Simulation summary

Crystal  Space group  System  Functional  Result  measured
Pt₃Au  #221  -  DFT-PBEsol  coefficient of linear expansion at 300 K averaged over the three principal axes 9.144 10⁻⁶/K; Grüneisen γ(300 K) 2.640; heat capacity at 300 K under constant pressure 101.96 J/(mol K); entropy at 298.15 K 166.36 J/(mol K)  -
ScGa2AlN4  Cmmm  -  DFT-PBEsol  wavenumber of the lowest-lying optical phonon at the Brillouin zone centre (negative if imaginary) 140.4 cm⁻¹; coefficient of linear expansion at 300 K averaged over the three principal axes 10.35 10⁻⁶/K; Grüneisen γ(300 K) 2.166; heat capacity at 300 K under constant pressure 155.12 J/(mol K); entropy at 298.15 K 137.52 J/(mol K)  -
KTaO3  Pm-3m  at 2 GPa  PET-OMAD-S (machine-learned potential)  wavenumber of the lowest-lying optical phonon at the Brillouin zone centre (negative if imaginary) 121.3 cm⁻¹; coefficient of linear expansion at 300 K averaged over the three principal axes 5.521 10⁻⁶/K; Grüneisen γ(300 K) 1.247; heat capacity at 300 K under constant pressure 101.65 J/(mol K); entropy at 298.15 K 110.50 J/(mol K)  KTaO3 (Pm-3m) at ambient pressure: heat capacity = 100 J/(mol K) (powder, 303.15 K, differential scanning calorimetry); KTaO3 (cubic perovskite, Pm-3m) at ambient pressure: linear thermal expansion coefficient = 6.7 10⁻⁶/K (single crystal), Grüneisen parameter = 1.4 (298 K)
Hf₃Ir  #121  -  a learned potential, harmonic, at constant volume, on a structure that the potential relaxed and DFT didn't  MLIP harmonic C_V(298 K) 97.6 J/(mol K)  -
LiScSe₂  #156  element: Li  PET-MAD, harmonic (on a structure that the potential relaxed and DFT didn't)  edge ratio ν_high/ν_low of the lowest-lying vibrational band gap predicted by an ML potential (1 for a gapless spectrum) 1.03; MLIP zero-point energy E_ZPE 35.0 meV/atom; vibrational entropy at 298 K by a learned potential 126.0 J/(mol K); MLIP harmonic C_V(298 K) 92.0 J/(mol K); MLIP-predicted mean lithium phonon frequency 292 cm⁻¹; 1D u_rms (Li, 298 K, ML potential) 0.148 Å  -
cubic barium stannate (BaSnO3)  #221  10 GPa  DFT-PBE  wavenumber of the lowest-lying optical phonon at the Brillouin zone centre (negative if imaginary) 136.6 cm⁻¹; coefficient of linear expansion at 300 K averaged over the three principal axes 6.954 10⁻⁶/K; Grüneisen γ(300 K) 1.558; heat capacity at 300 K under constant pressure 103.45 J/(mol K); entropy at 298.15 K 121.95 J/(mol K)  BaSnO3 (Pm-3m) at ambient pressure: linear thermal expansion coefficient = 9.3 10⁻⁶/K (polycrystal, 95% dense, 300 to 1773 K)
CuAuSn  #62  -  a learned potential, quasi-harmonic to first order, at constant pressure, on a structure that the potential relaxed and DFT didn't  molar heat capacity C_p at 300 K using a machine-learning force field 74.7 J/(mol K)  -
rock salt calcium telluride (CaTe)  #225  -  PET-OMAD-S (machine-learned potential)  coefficient of linear expansion at 300 K averaged over the three principal axes 13.74 10⁻⁶/K; Grüneisen γ(300 K) 1.311; heat capacity at 300 K under constant pressure 49.00 J/(mol K); entropy at 298.15 K 80.64 J/(mol K)  standard entropy = 80.8 J/(mol K) (B1, 298.15 K)